DFT results

| Formula | Symmetry | Case | Theory | Calculated bandgap energy [eV] | expt. |
|---|---|---|---|---|---|
| BaMgRhAl2 intermetallic | P4/mmm, tetragonal | - | r2SCAN | 0.00 | - |
| Ga3V3Ti2ScC3 | Cmc2_1, orthorhombic | - | r2SCAN | 0.00 | - |
| CoTiO3 | R-3 | - | optB86b-vdW | 0.00 | band gap 2.36 eV (powder, UV-vis absorption) |
| calcium copper phosphide (CaCuP2) | Cmcm, orthorhombic | - | r2SCAN | 0.00 | - |
| WO2Cl2 (tungsten dioxydichloride) | Cc, monoclinic | 2D sheet, 1L | r2SCAN+rVV10 | 2.54 | bulk WO2Cl2 (Cc): band gap 2.8 eV (UV-vis diffuse reflectance) |
| Mn3InGaAs4 | P-42m | - | r2SCAN+rVV10 | 0.00 | - |
| sodium bismuth chloride (Na3BiCl6) | R-3, rhombohedral | - | HSE06 | 4.94 | - |
| Tl2SrSe2 | R-3m | - | HSE06 | 1.82 | - |